Computed values

## HNa in Fm-3m
r2SCANh results
atomic volume: 13.8 Å³ per atom
observed: volume 14.53 Å³/atom (diffraction)

## YAl2 in Fd-3m
PBEsol, at 300 K with vibrations, on the crystal relaxed again in that results
atomic volume: 20.1 Å³ per atom

## ordered LaAu2Ga1.5Al0.5 in P-4m2
r2SCAN results
atomic volume: 20.8 Å³ per atom

## ordered Ba0.5Sr0.5O in P-6m2, -2% axial strain in the [11-20] direction
PET-MAD-S 1.6 (machine-learned potential) results
atomic volume: 18.6 Å³ per atom

## Cl3K2Tl in Immm
HSE06 results
atomic volume: 32.8 Å³ per atom

## cubic CaZrF6 in Fm-3m
r2SCAN results
atomic volume: 19.4 Å³ per atom

## Mg2Nb2O7 in C2/m
r2SCAN results
atomic volume: 13.5 Å³ per atom

## AcFe2Al9 in P6/mmm
r2SCAN results
atomic volume: 17.6 Å³ per atom

## IrNi3Y2 in R-3m
PBEsol results
atomic volume: 15.4 Å³ per atom

## GaPt3Ti2 in P4/mmm
r2SCAN results
atomic volume: 15.5 Å³ per atom

## Cs2F6Hf in P-3m1
r2SCAN results
atomic volume: 19.5 Å³ per atom
observed: volume 19.65 Å³/atom (diffraction)

## IrPt in R-3m
MACE-MPA-0 (machine-learned potential) results
atomic volume: 14.9 Å³ per atom

## BaN10Si7 in Pc
r2SCAN results
atomic volume: 11.8 Å³ per atom

## ordered NbW0.25Mo0.75 in P4/mmm
AM05 results
atomic volume: 16.3 Å³ per atom

## Au6BaZn in R-3m
r2SCAN results
atomic volume: 22.5 Å³ per atom

## AlPSc in P21/c
r2SCAN+rVV10 results
atomic volume: 18.1 Å³ per atom

## N3TiVZr in P3m1
r2SCAN results
atomic volume: 10.1 Å³ per atom

## AsNO in Cc
r2SCAN results
atomic volume: 14.9 Å³ per atom

## Co2Ge2Hf in I4/mmm
BEEF-vdW results
atomic volume: 14.6 Å³ per atom

## Al5Mn2 in P63/mmc
r2SCAN results
atomic volume: 14.6 Å³ per atom

## SrZnNiSi2N in F222
PET-OMat-S (machine-learned potential) results
atomic volume: 15.9 Å³ per atom

## TaNbMn2Fe2 in Pmma, 2 + 2 superlattice
r2SCAN results
atomic volume: 12.7 Å³ per atom

## ordered Mg0.4Cd0.4Hg0.2Te in Imm2
PBEsol results
atomic volume: 33.9 Å³ per atom

## C13H16Br2Zr in P-1
r2SCAN+rVV10 results
atomic volume: 10.7 Å³ per atom